Simulation summary

As measured, V2AlC (P63/mmc) has a Debye temperature of 658 K (polycrystal, calorimetric, low-temperature heat capacity). vanadium aluminium carbide MAX phase (space group P63/mmc) was studied in B3LYP, where its T_D equals 750 K. the barium strontium tin oxide BaSrSnO4 (space group Cmcm) was studied in r2SCAN, where its bulk/shear modulus ratio equals 1.93, its longitudinal sound velocity equals 5.67 km/s, its speed of sound (transverse waves) equals 3.14 km/s, its mean sound velocity v_m equals 3.50 km/s, its T_D equals 416 K and its κ_min equals 1.1 W/(m K). Within r2SCAN, the Sr-Cu-Zn-Ga compound SrCuZnGa2 (space group I-4m2) is found to have a (ρλ)_max (worst transport axis) of 12.5 ×10⁻¹⁶ Ω m². Zr3In2Ga (space group P4/mmm) (-1.5% uniaxial strain along [100]) was studied in r2SCAN, where its atomic volume equals 21 Å3/atom.